According to DFT-r2SCAN, MgMnCr4Se8 (F-43m) (T = 600 K) has a lattice thermal conductivity κ_L of 5.3 W/(m K), a lattice thermal conductivity without isotope scattering of 5.4 W/(m K), a lattice thermal conductivity at a grain size of 100 nm of 3.2 W/(m K), a lattice thermal diffusivity (D_lat) of 2.9 mm²/s, a volumetric specific heat at constant volume of 1.87 MJ/(m³ K) and a heat-capacity-weighted anharmonic linewidth-to-frequency ratio in percent of 2.0.

At the DFT-r2SCAN level, SrGeSeO6 (P312) (T = 300 K) shows a κ_L,a of 13 W/(m K), a κ_ph ∥ b of 13 W/(m K) and a lattice part of the thermal conductivity along c of 6.6 W/(m K).

According to DFT-r2SCAN, LiB6C (Amm2) (T = 600 K) has a lattice thermal conductivity κ_L of 21 W/(m K), a lattice thermal conductivity without isotope scattering of 23 W/(m K), a lattice thermal conductivity at a grain size of 100 nm of 13 W/(m K), a lattice thermal diffusivity (D_lat) of 4.9 mm²/s, a volumetric specific heat at constant volume of 4.37 MJ/(m³ K) and a heat-capacity-weighted anharmonic linewidth-to-frequency ratio in percent of 1.5.

According to DFT-r2SCAN, La4O4S3 (Amm2) (T = 600 K) has a lattice thermal conductivity κ_L of 2.9 W/(m K), a lattice thermal conductivity without isotope scattering of 2.9 W/(m K), a lattice thermal conductivity at a grain size of 100 nm of 2.3 W/(m K), a lattice thermal diffusivity (D_lat) of 1.5 mm²/s, a volumetric specific heat at constant volume of 1.99 MJ/(m³ K) and a heat-capacity-weighted anharmonic linewidth-to-frequency ratio in percent of 4.1.

According to r2SCAN+rVV10, AgInTeSe (I212121) (at 300 K) has a lattice thermal conductivity κ_L of 0.71 W/(m K), a lattice thermal conductivity without isotope scattering of 0.71 W/(m K), a lattice thermal conductivity at a grain size of 100 nm of 0.57 W/(m K), a lattice thermal diffusivity (D_lat) of 0.54 mm²/s, a volumetric specific heat at constant volume of 1.32 MJ/(m³ K) and a heat-capacity-weighted anharmonic linewidth-to-frequency ratio in percent of 6.5.

At the DFT-r2SCAN level, Sr2Pt3O8 (R-3m) (T = 300 K) shows a lattice thermal conductivity κ_L of 21 W/(m K), a lattice thermal conductivity without isotope scattering of 21 W/(m K), a lattice thermal conductivity at a grain size of 100 nm of 10 W/(m K), a lattice thermal diffusivity (D_lat) of 9.7 mm²/s, a volumetric specific heat at constant volume of 2.19 MJ/(m³ K) and a heat-capacity-weighted anharmonic linewidth-to-frequency ratio in percent of 0.69.

According to DFT-r2SCAN, La4NS3Cl3 (P6_3mc) (T = 300 K) has a lattice thermal conductivity κ_L of 0.91 W/(m K), a lattice thermal conductivity without isotope scattering of 0.92 W/(m K), a lattice thermal conductivity at a grain size of 100 nm of 0.74 W/(m K), a lattice thermal diffusivity (D_lat) of 0.59 mm²/s, a volumetric specific heat at constant volume of 1.55 MJ/(m³ K) and a heat-capacity-weighted anharmonic linewidth-to-frequency ratio in percent of 4.3.

According to r2SCAN+rVV10, W3MoSe4S4 (P-6m2) (T = 300 K) has a lattice thermal conductivity κ_L of 65 W/(m K), a lattice thermal conductivity without isotope scattering of 78 W/(m K), a lattice thermal conductivity at a grain size of 100 nm of 21 W/(m K), a lattice thermal diffusivity (D_lat) of 34 mm²/s, a volumetric specific heat at constant volume of 1.89 MJ/(m³ K) and a heat-capacity-weighted anharmonic linewidth-to-frequency ratio in percent of 0.19.

At the r2SCAN+U level, MnGe(BO3)2 (R-3) (at 600 K) shows a κ_L,a of 7.1 W/(m K), a κ_ph ∥ b of 7.1 W/(m K) and a lattice part of the thermal conductivity along c of 4.5 W/(m K).

According to r2SCAN+rVV10, Sc2GeTe4 (C2/m) (at 300 K) has a lattice thermal conductivity κ_L of 1.2 W/(m K), a lattice thermal conductivity without isotope scattering of 1.2 W/(m K), a lattice thermal conductivity at a grain size of 100 nm of 0.97 W/(m K), a lattice thermal diffusivity (D_lat) of 0.86 mm²/s, a volumetric specific heat at constant volume of 1.36 MJ/(m³ K) and a heat-capacity-weighted anharmonic linewidth-to-frequency ratio in percent of 4.2.

At the DFT-r2SCAN level, ZnCO3 (Pnma) (T = 300 K) shows a lattice thermal conductivity κ_L of 3.2 W/(m K), a lattice thermal conductivity without isotope scattering of 3.2 W/(m K), a lattice thermal conductivity at a grain size of 100 nm of 2.6 W/(m K), a lattice thermal diffusivity (D_lat) of 1.2 mm²/s, a volumetric specific heat at constant volume of 2.71 MJ/(m³ K) and a heat-capacity-weighted anharmonic linewidth-to-frequency ratio in percent of 3.6. Experiment gives ZnCO3 (R-3c) a thermal conductivity of 3.31 W/(m K) (polycrystal, 99% dense, 308 K, measured on a machined disk).

According to DFT-r2SCAN, Ni2B (I4/mcm) (T = 600 K) (remark: metallic, and in good metals electrons carry most of the heat; by r2SCAN, their part is 90 W/(m K) at 300 K; the lattice part leaves out scattering by electrons, so may be too high) has a lattice thermal conductivity κ_L of 6.5 W/(m K), a lattice thermal conductivity without isotope scattering of 6.7 W/(m K), a lattice thermal conductivity at a grain size of 100 nm of 5.3 W/(m K), a lattice thermal diffusivity (D_lat) of 1.4 mm²/s, a volumetric specific heat at constant volume of 4.61 MJ/(m³ K) and a heat-capacity-weighted anharmonic linewidth-to-frequency ratio in percent of 4.2.

According to r2SCAN+rVV10, BaCaMgAs2 (Cmc2_1) (T = 300 K) has a κ_L,a of 3.0 W/(m K), a κ_ph ∥ b of 1.9 W/(m K) and a lattice part of the thermal conductivity along c of 2.1 W/(m K).

At the r2SCAN+rVV10 level, α-SnSe (Pnma) (at 300 K) shows a lattice thermal conductivity κ_L of 1.8 W/(m K), a lattice thermal conductivity without isotope scattering of 1.8 W/(m K), a lattice thermal conductivity at a grain size of 100 nm of 1.4 W/(m K), a lattice thermal diffusivity (D_lat) of 1.2 mm²/s, a volumetric specific heat at constant volume of 1.48 MJ/(m³ K) and a heat-capacity-weighted anharmonic linewidth-to-frequency ratio in percent of 1.7. When it is measured, the thermal conductivity is 1 W/(m K) (polycrystal, 95% dense, 295 K, laser flash).

According to DFT-r2SCAN, YNbO4 (P2/c) (T = 600 K) has a lattice thermal conductivity κ_L of 3.6 W/(m K), a lattice thermal conductivity without isotope scattering of 3.6 W/(m K), a lattice thermal conductivity at a grain size of 100 nm of 3.1 W/(m K), a lattice thermal diffusivity (D_lat) of 1.1 mm²/s, a volumetric specific heat at constant volume of 3.13 MJ/(m³ K) and a heat-capacity-weighted anharmonic linewidth-to-frequency ratio in percent of 4.3.

At the r2SCAN+rVV10 level, paraelectric SbSI (T = 300 K) shows a κ_L,a of 0.51 W/(m K), a κ_ph ∥ b of 3.4 W/(m K) and a lattice part of the thermal conductivity along c of 0.61 W/(m K).

According to DFT-r2SCAN, Y2AgZnAs2O2 (P-4m2) (T = 300 K) (remark: metallic, and in good metals electrons carry most of the heat; the lattice part leaves out scattering by electrons, so may be too high) has a lattice thermal conductivity κ_L of 2.1 W/(m K), a lattice thermal conductivity without isotope scattering of 2.1 W/(m K), a lattice thermal conductivity at a grain size of 100 nm of 1.8 W/(m K), a lattice thermal diffusivity (D_lat) of 1.0 mm²/s, a volumetric specific heat at constant volume of 2.10 MJ/(m³ K) and a heat-capacity-weighted anharmonic linewidth-to-frequency ratio in percent of 5.7.

At the r2SCAN+rVV10 level, RbNdS2 (R-3m) (at 300 K) shows a lattice thermal conductivity κ_L of 3.8 W/(m K), a lattice thermal conductivity without isotope scattering of 3.9 W/(m K), a lattice thermal conductivity at a grain size of 100 nm of 2.8 W/(m K), a lattice thermal diffusivity (D_lat) of 2.8 mm²/s, a volumetric specific heat at constant volume of 1.35 MJ/(m³ K) and a heat-capacity-weighted anharmonic linewidth-to-frequency ratio in percent of 1.8.

At the r2SCAN+rVV10 level, AlGeS (R-3m) (at 600 K) shows a κ_L,a of 15 W/(m K), a κ_ph ∥ b of 15 W/(m K) and a lattice part of the thermal conductivity along c of 1.6 W/(m K).

At the r2SCAN+U level, MgMo2O5 (Cmcm) (T = 300 K) shows a κ_L,a of 7.4 W/(m K), a κ_ph ∥ b of 5.9 W/(m K) and a lattice part of the thermal conductivity along c of 6.7 W/(m K).

At the DFT-r2SCAN level, 4H-BaRuO3 (T = 300 K) shows a lattice thermal conductivity κ_L of 3.3 W/(m K), a lattice thermal conductivity without isotope scattering of 3.4 W/(m K), a lattice thermal conductivity at a grain size of 100 nm of 2.6 W/(m K), a lattice thermal diffusivity (D_lat) of 1.3 mm²/s, a volumetric specific heat at constant volume of 2.51 MJ/(m³ K) and a heat-capacity-weighted anharmonic linewidth-to-frequency ratio in percent of 1.9.

According to DFT-r2SCAN, Zn2Sn3O8 (P6_3mc) (T = 600 K) has a κ_L,a of 4.5 W/(m K), a κ_ph ∥ b of 4.5 W/(m K) and a lattice part of the thermal conductivity along c of 2.6 W/(m K).

At the r2SCAN+rVV10 level, ScOI (C2/m) (T = 600 K) shows a κ_ph ∥ b of 3.3 W/(m K).

At the DFT-r2SCAN level, Na3Ca3AlP4 (P6_3mc) (T = 300 K) shows a κ_L,a of 1.8 W/(m K), a κ_ph ∥ b of 1.8 W/(m K) and a lattice part of the thermal conductivity along c of 2.1 W/(m K).

According to DFT-r2SCAN, Ba2HfO2S2 (I4/mmm) (T = 300 K) has a lattice thermal conductivity κ_L of 3.1 W/(m K), a lattice thermal conductivity without isotope scattering of 3.1 W/(m K), a lattice thermal conductivity at a grain size of 100 nm of 2.5 W/(m K), a lattice thermal diffusivity (D_lat) of 1.7 mm²/s, a volumetric specific heat at constant volume of 1.78 MJ/(m³ K) and a heat-capacity-weighted anharmonic linewidth-to-frequency ratio in percent of 3.2.

According to r2SCAN+U, CuFeF6 (R-3) (T = 600 K) has a κ_L,a of 4.0 W/(m K), a κ_ph ∥ b of 4.0 W/(m K) and a lattice part of the thermal conductivity along c of 5.9 W/(m K).

According to r2SCAN+rVV10, RhSbS4 (C2/m) (T = 600 K) has a lattice thermal conductivity κ_L of 12 W/(m K), a lattice thermal conductivity without isotope scattering of 12 W/(m K), a lattice thermal conductivity at a grain size of 100 nm of 7.5 W/(m K), a lattice thermal diffusivity (D_lat) of 6.3 mm²/s, a volumetric specific heat at constant volume of 1.93 MJ/(m³ K) and a heat-capacity-weighted anharmonic linewidth-to-frequency ratio in percent of 1.4.

At the DFT-r2SCAN level, RhBO3 (R-3c) (T = 300 K) shows a κ_L,a of 66 W/(m K), a κ_ph ∥ b of 66 W/(m K) and a lattice part of the thermal conductivity along c of 58 W/(m K).

According to DFT-r2SCAN, Sc4C3 (I-43d) (T = 300 K) has a lattice thermal conductivity κ_L of 11 W/(m K), a lattice thermal conductivity without isotope scattering of 11 W/(m K), a lattice thermal conductivity at a grain size of 100 nm of 8.3 W/(m K), a lattice thermal diffusivity (D_lat) of 4.3 mm²/s, a volumetric specific heat at constant volume of 2.45 MJ/(m³ K) and a heat-capacity-weighted anharmonic linewidth-to-frequency ratio in percent of 1.0.

According to DFT-r2SCAN, Tb3Au3Sb4 (I-43d) (at 300 K) has a lattice thermal conductivity κ_L of 1.3 W/(m K), a lattice thermal conductivity without isotope scattering of 1.4 W/(m K), a lattice thermal conductivity at a grain size of 100 nm of 0.86 W/(m K), a lattice thermal diffusivity (D_lat) of 0.80 mm²/s, a volumetric specific heat at constant volume of 1.67 MJ/(m³ K) and a heat-capacity-weighted anharmonic linewidth-to-frequency ratio in percent of 1.6.

At the r2SCAN+rVV10 level, KPrSiSe4 (P2_1) (T = 600 K) shows a lattice thermal conductivity κ_L of 0.43 W/(m K), a lattice thermal conductivity without isotope scattering of 0.43 W/(m K), a lattice thermal conductivity at a grain size of 100 nm of 0.40 W/(m K), a lattice thermal diffusivity (D_lat) of 0.30 mm²/s, a volumetric specific heat at constant volume of 1.43 MJ/(m³ K) and a heat-capacity-weighted anharmonic linewidth-to-frequency ratio in percent of 6.9.

At the DFT-r2SCAN level, Cu3TaTe2S2 (Cmm2) (at 300 K) shows a κ_L,a of 5.1 W/(m K), a κ_ph ∥ b of 4.8 W/(m K) and a lattice part of the thermal conductivity along c of 4.2 W/(m K).